DFT results

Rh<sub>2</sub>La<sub>2</sub>AsPO<sub>2</sub> (space group P4mm) was studied in r2SCAN, where its magnetisation equals 0.049 T and its spin polarisation at Fermi level equals 35 %.
Zn<sub>2</sub>PdZr<sub>3</sub> (space group P4/mmm) was studied in PBEsol, where its bulk modulus equals 127 GPa.
a-S<sub>0.58</sub>Sb<sub>0.24</sub>Ge<sub>0.18</sub> was studied in r²SCAN+rVV10 (remark: a learned potential made the glass), where its electronic dielectric constant equals 7.28 and its static dielectric constant equals 16.0.
VSr<sub>2</sub>S<sub>4</sub> (space group P2<sub>1</sub>/m) was studied in r²SCAN+rVV10, where its largest spin moment within a sphere equals 0.84 μB.
Within r2SCAN, ThCe<sub>5</sub>S<sub>6</sub> (space group C2/m) is found to have a sizes of spin moments (with spin-orbit coupling, Ce) of 0.97 μB.
SnCu<sub>4</sub>P<sub>10</sub> (space group R3m) was studied in r²SCAN shifted to the HSE06 gap, where its refractive index at long wavelengths equals 3.59, its electronic permittivity equals 12.9, its refractive index at 589 nm equals 4.46, its birefringence at long wavelengths equals 0.055, its birefringence at 589 nm equals 0.246 and its onset of direct absorption at 1 per μm equals 1.69 eV.
Within r2SCAN, yavapaiite-type BaGeP<sub>2</sub>O<sub>8</sub> (space group C2/m) is found to have a bulk modulus of 82 GPa.
CB electrons in K<sub>2</sub>MoO<sub>2</sub>S<sub>2</sub> (potassium dithiomolybdate) (space group C2/c) was studied in r²SCAN with spin–orbit coupling, where its Seebeck coefficient at 300 K (doping 1e+18 per cm³) equals -628 μV/K, its Seebeck coefficient at 300 K (doping 1e+19 per cm³) equals -430 μV/K, its Seebeck coefficient at 300 K (doping 1e+20 per cm³) equals -232 μV/K and its Seebeck coefficient at 300 K (doping 1e+21 per cm³) equals -55 μV/K.
Within r2SCAN, Cr3AlB4 (space group Pmmm) is found to have a permittivity at 633 nm (ε1) of 4.9 and a permittivity at 633 nm (ε2) of 19.
Within r²SCAN and r²SCAN+rVV10, ZnHgMg<sub>2</sub>Se<sub>4</sub> (space group I-42m) is found to have an electronic permittivity of 5.93, an ionic permittivity of 4.07, a refractive index of 2.44, a birefringence of 0.089, a reflectance below the gap of 0.175 and an electronic polarisability of 30.6 Å³ per formula unit.
P-type carriers in CaC2-type barium peroxide was studied in HSE06 with spin–orbit coupling, where its Seebeck coefficient at 300 K (doping 1e+18 per cm³) equals 717 μV/K, its Seebeck coefficient at 300 K (doping 1e+19 per cm³) equals 519 μV/K, its Seebeck coefficient at 300 K (doping 1e+20 per cm³) equals 325 μV/K and its Seebeck coefficient at 300 K (doping 1e+21 per cm³) equals 157 μV/K.
CoErC (space group P4<sub>2</sub>/mmc) was studied in HSE06, where its magnetic moment equals 1.6 μB/atom.
La3BiO2Se (space group R3m) was studied in r²SCAN+rVV10, where its formation energy equals -2.7 eV/atom.
SnK<sub>2</sub>As<sub>2</sub>S<sub>6</sub> (space group P-3) (600 K) was studied in r²SCAN+rVV10, where its cubic forces at classical thermal displacements percent of harmonic equals 27, its four phonon percent of heat carrying phonons scattering equals 25 and its tunnelling percent of conductivity equals 31.
PdRh<sub>8</sub> (space group I4/mmm) was studied in r2SCAN, where its permittivity at 633 nm (ε1) equals -38 and its permittivity at 633 nm (ε2) equals 30.
Within DD-RSH-CAM, V<sub>B</sub> in MgCaB<sub>14</sub> (space group Imma) (8h position, fractional coordinates 0, 0.14, 0.38) is found to have a transition level above valence band (0/-1) of 1.38 eV, a transition level below conduction band (0/-1) of 0.43 eV, a transition level above valence band (-1/-2) of 1.64 eV and a transition level below conduction band (-1/-2) of 0.18 eV.
CrNi7 (space group P4/mmm) was studied in r2SCAN, where its colour CIELAB (L*) equals 87 and its colour CIELAB (b*) equals 0.00.
P-type carriers in Pt<sub>3</sub>Sb (space group I4/mmm) was studied in r²SCAN with spin–orbit coupling (remark: The undoped crystal's own electrons and holes change the coefficient by 10 μV/K or more up to 10²¹ per cm³ at 300 K, up to 10²¹ at 600 K and up to 10²¹ at 900 K, and the second set's often at heavier doping and lower temperature too. Those values, of which some even have their sign reversed, hang on the overlap, and on giving electrons and holes the same relaxation time. HSE06 gives these bands no gap), where its highest power factor over relaxation time (900 K) equals 0.18 ×10¹⁰ W/(m K² s).
Within PBEsol, AgHF2 (space group P63/mmc) (+2.4% biaxial strain in the (0001) plane, other dimensions held) is found to have an energy relative to the unstrained cell of 2.733 meV/atom and a mean in-plane stress, positive in tension of 1.885 GPa.
V<sub>O</sub> in B-tantalum pentoxide (space group C2/c) (Wyckoff position 8f (0.11, 0.45, 0.97), at the chemical potential limit most favorable to the defect) was studied in r²SCAN with HSE06 band edges (remark: further charges may be stable), where its formation energy with Fermi level at valence band top (charge +2) equals -5.88 eV, its formation energy with Fermi level at valence band top (charge +1) equals -2.04 eV and its formation energy with Fermi level at valence band top (charge 0) equals 2.29 eV.
Pd4Ga3Al (space group R3) was studied in r2SCAN, where its absorption of a small sphere in water (400 to 700 nm) equals 15 μm²/μm³ and its absorption of a small sphere in water (700 to 1350 nm) equals 5.8 μm²/μm³.
a-Se<sub>0.72</sub>As<sub>0.23</sub>Ge<sub>0.05</sub> was studied in r²SCAN+rVV10 (remark: a learned potential made the glass; this method failed its lab check; its conductivities tend to be low), where its Allen-Feldman thermal conductivity (600 K) equals 0.149 W/(m K).
InCu<sub>2</sub>YBa<sub>2</sub>O<sub>7</sub> (space group P4/mmm) was studied in r2SCAN, where its bulk modulus equals 116 GPa.
Sc<sub>3</sub>Cu<sub>2</sub>KSe<sub>6</sub> (space group C2/m) was studied in r2SCAN, where its energy above hull equals 13 meV/atom, its cohesive energy equals 4.47 eV/atom and its density equals 4.49 g/cm³.
Within TPSS, β-Sn (space group I41/amd) (+3% uniaxial strain along [110]) is found to have a density of states within about 0.2 eV of the Fermi level of 0.496 states/eV per atom and a mean Fermi velocity of 12.69 10⁵ m/s.
Au<sub>2</sub>Ag<sub>3</sub>La<sub>2</sub> (space group C2/m) was studied in r2SCAN, where its states at the Fermi level equals 0.57 per eV per atom.
Within r²SCAN+U, RbCaPuCl6 (space group P-31c) is found to have an other spins edge below the valence band top of 1.96 eV and an other spins edge above the conduction band bottom of 1.67 eV.
Gd<sub>In</sub> in In<sub>6</sub>TeO<sub>12</sub> (space group R-3) was studied in r²SCAN with HSE06 band edges, where its emission width at 300 K (electron capture at charge +1) equals 0.58 eV.
YNbO4 (space group Cmmm) was studied in HSE06, where its calculated smallest direct gap equals 4.056 eV. Measurements on YNbO4 (monoclinic fergusonite, C2/c) find a band gap of 4.55 eV (powder, UV-vis diffuse reflectance).
Sn<sub>2</sub>Au<sub>3</sub>Ag<sub>2</sub> (space group P-1) was studied in r2SCAN, where its plasma frequency equals 5.87 eV, its rms Fermi velocity equals 9.52 ×10⁵ m/s, its resistivity times mean free path equals 14.3 ×10⁻¹⁶ Ω m², its lowest plasma frequency equals 5.44 eV, its highest plasma frequency equals 6.36 eV and its resistivity times mean free path along best axis equals 12.2 ×10⁻¹⁶ Ω m².
the trigonal La<sub>2</sub>O<sub>3</sub>(0001)/tetragonal MgGeAs<sub>2</sub>(110) interface was studied in r²SCAN+rVV10, where its work of separation equals 0.84 J/m², its shortest distance across equals 1.81 Å and its interface dipole equals -1.06 eV.
TiGa7 (space group Fm-3m) was studied in MACE-MPA-0 (machine-learned potential), where its volume equals 17 Å³/atom.